Calculations on CoB2 [P21/m] with r²SCAN yield a mean atomic volume of 8 Å³ per atom.
Calculations on Ga4P3N [Pm-3m] with HSE06 yield a calculated band gap Eg of 0.0 eV.
With r2SCAN+rVV10, we obtain for K2Mg2S3 [C2/c] a calculated min. direct gap of 3.47 eV.
Calculations on CdAs2O6 [P-31m] with r²SCAN yield a B/G ratio of 2.19, a longitudinal sound velocity of 6.41 km/s, a S-wave velocity VS of 3.41 km/s, a mean sound velocity vm of 3.81 km/s, a Debye temperature of 509 K and a minimum lattice thermal conductivity κ_min of 1.5 W/(m·K).
With r²SCAN, we obtain for AuPt5Mg6 [Cmmm] a hyperbolic spectral bandwidth Δ(ħω) of 0.00 eV and an interband ε2 averaged over 800–2500 nm of 22.
With r²SCAN, we obtain for TiW [Pmmn] a Drude plasma energy ħΩ_p of 4.72 eV, an rms Fermi velocity ⟨v_F²⟩^(1/2) of 3.70 ×10⁵ m/s, an interconnect figure of merit ρλ of 9.02 ×10⁻¹⁶ Ω m², a minimum unscreened plasma frequency of 2.96 eV, a max. plasma freq. of 5.87 eV and an electrical resistivity times electron mean free path (ρ·λ) for transport along the best axis of 5.73 ×10⁻¹⁶ Ω m².
Calculations on ML PdSe2 supported on Ti(0001) with r2SCAN+rVV10 (remark: the sheet didn't stay whole) yield a rigid work of separation of 5.184 J m⁻², a vertical separation dz at the interface of 2.024 angstrom, a work function Φ of the contact of 4.640 eV and an E_vac(with sheet) − E_vac(without sheet) of 0.542 eV.
With r2SCAN+rVV10, we obtain for TaNiS5 [Cmcm] a CIELAB lightness L* of 74, a CIELAB a* of -5, a CIELAB b* of 9 and a CIE 1976 a,b chroma of 10.
With HSE06+SOC, we obtain for Ga3AlSb4 [P-43m] an undoped thermopower S at 600 K with relaxation time inversely proportional to the DOS of -351 μV K⁻¹ and an undoped thermopower S at 900 K with relaxation time inversely proportional to the DOS of -234 μV K⁻¹.
Calculations on PtCo4Zr [F-43m] with r2SCAN+SOC yield a total spin magnetisation (μ₀M_spin) of 1.00 T.
Calculations on CrAs2Se6 [R3] (at the lattice parameters of CrP2Se6) with PBEsol+DMFT yield a maximum PM-phase persistent d-shell moment of 3.082 μ_B and a max. d-shell μ_inst of 3.337 μ_B.
Calculations on ZnMn(SeO4)2 [I-4m2] with r2SCAN+U yield a valence-band separation Ev1 − Ev2 within the VBM spin channel of 0.08 eV.
Calculations on Cd2Si2Bi3Sb [C2] with HSE06 yield a mean atomic volume of 33 Å³ per atom.
Calculations on Mg6Y2La [P6/mmm] with r²SCAN yield a bulk elastic modulus of 38 GPa.
Calculations on wurtzite SiC ([11-20], [1-100] shear strain component = +1.2%) with PBEsol (remark: without LO-TO splitting) yield a highest Γ-point phonon frequency of 828 cm-1. Experiment gives unstrained SiC (3-layer polytype, F-43m) a highest zone-centre phonon of 795 cm⁻¹ (Raman).
Calculations on a substitutional yttrium impurity at the titanium site (YTi) in hexagonal TiZnO3 (1 out of 8) with PBEsol yield an energy of substitution of 2.0 eV.
With r²SCAN, we obtain for ScPd2Al3 [P6/mmm] an absorption cross section per particle volume (C_abs/V) for a small sphere immersed in water, 400 to 700 nm of 17 μm²/μm³ and an absorption cross section per particle volume (C_abs/V) for a small sphere immersed in water, 700 to 1350 nm of 8.3 μm²/μm³.
Calculations on α-Ta2C [P-3m1] with Eliashberg theory (on r2SCAN's linear response, with PBEsol's spin-orbit correction) yield an electronic heat capacity coefficient calculated with r2SCAN, after any correction for spin-orbit interaction of 1.68 mJ/(mol K²), an anisotropic Migdal–Eliashberg critical temperature Tc (r²SCAN, SOC-corrected where applicable) of 0.0 K, an electron-phonon coupling constant λ of 0.18, a superconducting critical temperature Tc (isotropic Migdal–Eliashberg, r2SCAN, with any spin–orbit coupling correction) of 0.0 K, a product λ⟨ω²⟩ of EPC constant and mean square phonon frequency in r2SCAN, with any SOC correction of 245 meV² and a logarithmic average phonon frequency ω_log of 20.9 meV.
Calculations on PtSbSe [P2_13] with HSE06 yield a calculated energy gap including spin-orbit interaction of 0.00 eV.
With HSE06, we obtain for Zn2OSe [I-42d] a net magnetic moment μ of 0.0 μ_B/atom.
Calculations on holes in Sn5O2(PO4)2 [P-1] with r2SCAN+SOC yield a maximum power factor divided by relaxation time at 300 K of 6.4 ×10¹⁰ W/(m K² s), a maximum power factor divided by relaxation time at 600 K of 12 ×10¹⁰ W/(m K² s) and a maximum power factor divided by relaxation time at 900 K of 18 ×10¹⁰ W/(m K² s).
With HSE06+SOC, we obtain for p-type conduction in ordered CuAlTe0.5Se1.5 [C2] a maximum power factor divided by relaxation time at 300 K of 11 ×10¹⁰ W/(m K² s), a maximum power factor divided by relaxation time at 600 K of 35 ×10¹⁰ W/(m K² s) and a maximum power factor divided by relaxation time at 900 K of 56 ×10¹⁰ W/(m K² s).
Calculations on VMg2CaF8 [Cmmm] (temp. 300 K) with r2SCAN+U yield a median mean free path of heat-carrying phonons of 12 nm, a v_median of heat-carrying phonons of 3.2 km/s and a κ-weighted median phonon relaxation time of 3.5 ps.
With vdW-DF-cx, we obtain for Au5Pt4 [I4/mmm] a formation energy of 0.0 eV/atom.